Computed values

Compound & Space group & Theory & Result & expt. \\
\hline
MgLiNaS$_{2}$ & P3m1 & r²SCANh & atomic volume 19 Å^3/atom & - \\
Li2Ce2Si3 & Cmcm & DFT-PBE & enthalpy of formation -0.6 eV atom⁻¹ & - \\
AlGa$_{2}$P$_{3}$ & P3m1 & HSE06@PBE & computed direct gap E$_{g}$,dir 2.842 eV & - \\
NV⁻ in diamond at (−1.5, +1.5, 0)% strain, 0.685% ¹³C & - & r²SCAN hyperfine tensors & number of nuclear spins usable as memories per center 0.274 & - \\
hcp Zn & P6$_{3}$/mmc & PET-OMAD-S (machine-learned potential) & elastic stiffness c44 23.06 GPa; Poisson's ratio (Hill) 0.345; longitudinal sound velocity v$_{l}$ (polycrystalline) 3.913 km s⁻¹; v$_{t}$ (polycrystal) 1.903 km s⁻¹; Debye temperature from elastic constants 263.2 K & C44 = 40.01 GPa (hexagonal close-packed, single crystal, shear modulus in slip system, equal to 1/s44), Poisson's ratio = 0.25 (298 K), longitudinal speed of sound = 4.4 km/s (polycrystal, textured drawn bar, along bar axis (grain a axes aligned), ultrasonic), transverse speed of sound = 2.44 km/s (298 K), Debye temperature = 235 K (approximate value) \\
Li$_{2}$CN$_{2}$ & I4/mmm & DFT (LDA) & computed direct gap E$_{g}$,dir 3.428 eV & - \\
TaO$_{4}$Cl & P2$_{1}$ & PBE, of the electrons alone, at long wavelengths & refraction index 1.968; birefringence 0.592 & - \\
TaCr2 & P63/mmc & DFT (r2SCAN) & volumetric mass density 11.53 g/cc; energy above the convex hull of competing phases 69 meV per atom; cohesive energy per atom 4.91 eV atom⁻¹; density of states at the Fermi energy 0.76 per eV per atom & density = 11.2 g/cm³ (C14) \\
AuCaSb & P6$_{3}$/mmc & r²SCAN+rVV10 & volumetric mass density 7.91 g/cc; energy above the convex hull of competing phases 10 meV per atom; cohesive energy per atom 3.84 eV atom⁻¹; density of states at the Fermi energy 0.039 per eV per atom & - \\
ordered RuSe$_{1.5}$S$_{0.5}$ & P2$_{1}$ & r²SCAN+rVV10 & volumetric mass density 7.73 g/cc; energy above the convex hull of competing phases 22 meV per atom; cohesive energy per atom 4.67 eV atom⁻¹ & - \\
Sn$_{2}$CsI$_{4}$Cl & I4/mcm & DFT (r2SCAN) & atomic volume 40 Å^3/atom & - \\
AlB$_{3}$N$_{4}$ & P$\bar{4}$3m & rev-vdW-DF2 & enthalpy of formation -1.1 eV atom⁻¹ & - \\
WTa$_{3}$C$_{2}$ & P3m1 & PET-MAD-S 1.6 (machine-learned potential) & bulk modulus B$_{0}$ 266 GPa & - \\
Nb$_{4}$Na$_{2}$O$_{11}$ & Cmm2 & DFT (r2SCAN) & atomic volume 13 Å^3/atom & Nb4Na2O11 (C2/c): volume = 12.01 Å³/atom (diffraction) \\
cubic CaKF$_{3}$ & - & PET-OMat-S (machine-learned potential) & atomic volume 18 Å^3/atom & - \\
SnO$_{2}$ & P3$_{2}$21 & PBE+U & computed electronic band gap 1.5 eV & SnO2 (phase not stated): band gap = 3.5 eV (approximate value, undoped n-type) \\